At the r²SCAN level, monoclinic tungsten diphosphide shows a superconducting gap Δ of 0.037 meV, a superconducting London penetration depth of 79 nm, a coherence length ξ of 1800 nm, a renormalized Sommerfeld coefficient γ_0(1 + λ_ep) of 2.3 mJ/(K² mol of formula units), a DOS at E_F summed over both spin channels of 0.24 per eV per atom and a ħω_p of 2.9 eV. Experimentally, WP2 (Cmc21) has a Sommerfeld coefficient of 1.5 mJ/(mol K²) (at low temperatures, by heat capacity, on single crystals).
According to r²SCAN, FeCo5 in P-1, no. 2 has a formation energy relative to the convex hull of 17 meV atom⁻¹, a cohesive energy (E_coh) of 4.77 eV/atom, a Fermi-level density of states of 0.81 per eV per atom, a γ_band of 11.46 mJ/(mol K²) and a ρ of 8.73 g/cm3.